monoclinic CaYAgS3 (C2/m) was studied in r2SCAN, where its elastic constant (C46) equals 1.0 GPa. maricite NaNiPO4 (Pnma) was studied in r2SCAN+U and HSE06, where its static permittivity equals 13. rhombohedral Na3Ag(NO3)4 (R32) was studied in r2SCAN shifted to the HSE06 gap, where its onset of direct absorption at 1 per μm equals 4.85 eV, its calculated onset above band gap equals 0.61 eV, its onset of direct absorption at 10 per μm equals 5.14 eV, its direct absorption at 589 nm equals 0.00 per μm and its efficiency of an ideal solar cell 0.5 μm thick by direct absorption equals 0.0 %. monoclinic La8Sn3Sb3 (C2) was studied in r2SCAN+rVV10, where its mean Bader charge (La) equals 1.33 e, its mean Bader charge (Sn) equals -1.83 e and its mean Bader charge (Sb) equals -1.73 e. Within r2SCAN, trigonal Hf2ZrTaFe8 (P3m1) is found to have a net moment of 1.3 μB/atom. Ba2EuNbO6 (C2/c) was studied in r2SCAN and HSE06, where its electronic permittivity equals 4.31, its ionic permittivity equals 38.6, its refractive index equals 2.08, its birefringence equals 0.013, its reflectance below the gap equals 0.122 and its electronic polarisability equals 19.4 Å³ per formula unit. Within PBEsol, orthorhombic Zr4AuCu (Cmmm) is found to have a lowest optical phonon at the zone centre (negative if imaginary) of 55.90 cm⁻¹. In the lab, SrCuO2 (Cmcm) shows an optical gap of 1.42 eV (roughly, for light polarised along the Cu–O chains, at 300 K, by optical absorption and photoreflectance, on a single crystal). Within HSE06, orthorhombic SrCuO2 is found to have a calculated band gap of 3.3 eV. monoclinic Tl3CuNb2Se12 (P21/c) was studied in r2SCANh, where its lattice constant a equals 9.806 Å, its lattice constant b equals 13.594 Å, its lattice constant c equals 17.070 Å and its cell angle β equals 118.29 degrees. Within r2SCAN, hexagonal TiAl3C3 (P63/mmc) is found to have a permittivity at 633 nm (ε1) of 6.2 and a permittivity at 633 nm (ε2) of 6.5. Within r2SCAN, the (100) surface of LaRhS3 (Pnma) (ending in half a plane of S over La) is found to have an outer atoms move out from slab middle (S) of 0.11 Å. BeSe (P2/m) was studied in r2SCANh, where its net moment equals 0.0 μB/atom. monoclinic Ba2SbBr (C2/c) was studied in r2SCAN+rVV10, where its mean Bader basin volume (Ba) equals 31.2 Å³, its mean Bader basin volume (Sb) equals 59.3 Å³ and its mean Bader basin volume (Br) equals 44.9 Å³. Within r2SCAN+rVV10, rhombohedral La3BiS6 (R-3) (at a temperature of 600 K) is found to have a median free path (heat carriers) of 30 nm, a median speed (heat carriers) of 1.8 km/s and a median lifetime (heat carriers) of 14 ps. Experimentally, MgSiAs2 (I-42d) has a band gap of 1.83 eV. chalcopyrite MgSiAs2 (I-42d) was studied in DD-r2SCANH with spin-orbit coupling, where its calculated band gap equals 2.0 eV. orthorhombic Y6RhCu5 (Cmmm) was studied in r2SCAN, where its nearest neighbours (Y–Rh) equals 2.97 Å and its nearest neighbours (Y–Cu) equals 2.98 Å.